Computed values

ZrTi2Ni2Pd2As4 (space group Pm) was studied in DFT-r2SCAN, where its average Bader volume per Zr atom equals 13.6 Å³, its average Bader volume per Ti atom equals 10.5 Å³, its average Bader volume per Ni atom equals 12.8 Å³, its average Bader volume per Pd atom equals 17.7 Å³ and its average Bader volume per As atom equals 20.5 Å³. Within r²SCAN+rVV10, C7H13CoN6 (space group P21/m) is found to have a ⟨q_Bader⟩(Co) of 1.13 e, a ⟨q_Bader⟩(C) of 0.54 e, a ⟨q_Bader⟩(N) of -1.27 e and a ⟨q_Bader⟩(H) of 0.21 e. Within r²SCAN+rVV10, Sn4PdNiRu2Ta4 (space group I-4) is found to have an average electron effective mass of 0.65 m0. Within DFT-r2SCAN, cesium americium fluoride (Cs2AmF8) (space group I4/mmm) is found to have a nearest-neighbour Am–F distance of 2.11 Å and a nearest-neighbour Cs–F distance of 3.04 Å. Within DFT-r2SCAN, WVCN (space group P3m1) (uniaxially strained by +1.6% along [11-20]) (remark: doubtful) is found to have an electron-phonon coupling constant λ of 0.105 and an electron MFP at 300 K of 17.42 nm. P4/mmm NbIr(110) on Fm-3m BaO(100) was studied in r²SCAN+rVV10, where its minimum atom–atom distance between film and substrate equals 2.01 Å and its potential step due to the interface dipole equals 3.80 eV. cobalt vanadium oxide (Co3V2O8) (space group Cmc21) (calculated at 600 K) was studied in r²SCAN+U, where its third-order force as a percentage of the second-order force for classical thermal displacements equals 23, its four-phonon scattering as a percentage of all scattering of heat-carrying phonons equals 8 and its Wigner coherence term as a percentage of total κL equals 20. Within DFT-r2SCAN, Pd6PtCu5 intermetallic (space group P2/m) is found to have a calculated fundamental gap including spin–orbit effects of 0.00 eV. Sc3FeGa5 intermetallic (space group Amm2) was studied in DFT-r2SCAN, where its net spin moment equals 0.2 μB/atom. Within r²SCAN with spin–orbit coupling, lead manganese tungsten oxide (Pb2MnWO6) (space group Fm-3m) is found to have a Mn orbital moment for magnetization along [1 1 −1] of 0.016 μ_B and a Mn orbital moment for magnetization along [1 −1 0] of 0.016 μ_B. Within r²SCAN+rVV10, a fcc Th (111)/rhombohedral Bi2Te2Se (0001) junction (remark: this method failed a lab check: work of separation) is found to have a work of separation of 1.30 J m⁻². PbMgCdO4 (space group Imma) was studied in DFT-r2SCAN, where its 6s-projected electron count per Pb site in the occupied bands equals 0.9, its centre of gravity of the occupied Pb 6s states with respect to the top of the valence band equals -6.58 eV, its 6p-projected electron count per Pb site in the occupied bands equals 0.9, its centre of gravity of the occupied Pb 6p states with respect to the top of the valence band equals -2.97 eV, its 4d-projected electron count per Cd site in the occupied bands equals 9.9 and its centre of gravity of the occupied Cd 4d states with respect to the top of the valence band equals -6.04 eV. Within DFT-r2SCAN, rubidium iron iridium arsenide (RbFeIrAs2) (space group I-4m2) is found to have a DOS at EF of 0.12 per eV per atom. Within DFT-r2SCAN, CaNi4Ir intermetallic (space group Cmmm) is found to have an ε2^inter(3 eV) of 11 and an ε2^inter(5 eV) of 5.3. Within DFT-r2SCAN, BaHfPt intermetallic (space group P4/nmm) is found to have a wavelength at the reflectance minimum of 480 nm and a reflectivity at the dip of 36 %. Within DFT-r2SCAN, OsSn2 intermetallic (space group I4/mcm) (uniaxially strained by +3% along [100]) is found to have an average volume per atom of 20 Å³/atom. strontium gallium oxide (SrGa4O7) (space group C2/c) was studied in DFT-r2SCAN, where its average volume per atom equals 14 Å³/atom. Experimentally, it has a volume of 14.11 Å³/atom (diffraction). FeNi2Pt intermetallic (space group P4/mmm) was studied in DFT-r2SCAN, where its formation energy per atom equals -0.2 eV per atom. gallium titanium telluride (GaTi2Te4) (space group C2/m) was studied in r²SCAN+rVV10, where its calculated density equals 5.95 g/cm^3. Within r²SCAN+D3(BJ), hafnium zirconium titanium telluride (HfZrTiTe6) (space group R3) is found to have a calculated density of 6.757 g/cm^3, a mean NN distance of 2.816 Å, a cell length a of 6.781 Å, a unit-cell parameter c of 20.05 Å and an avg. distance from Te to its 3 NNs of 2.850 Å. molybdenum phosphide (MoP4) (space group C2/c) was studied in DFT-r2SCAN, where its stiffness matrix element C46 equals -5.3 GPa. K5AtO6 (space group C2/m) was studied in DFT-r2SCAN, where its density of states effective mass for electrons equals 0.76 m0, its Nc at 300 K equals 1.7e+19 per cm³, its spacing of the two lowest CBs equals 3.82 eV, its hole mass equals 12 m0, its DOS effective mass m*_DOS (holes) equals 19 m0 and its effective density of states in the valence band at 300 K equals 2e+21 per cm³. Zn2SbTi3O8 (space group R-3m) (-1% biaxial strain in the (10-10) plane) was studied in DFT-PBEsol, where its average DOS within approximately ±0.4 eV of the Fermi level equals 0.350 states/eV per atom, its strain energy per atom equals 1.899 meV per atom and its half-trace of the in-plane stress tensor (compression negative) equals -2.733 GPa. NiCu6GeS8 (space group F-43m) was studied in DFT-HSE06, where its calculated E_gap equals 0.0 eV.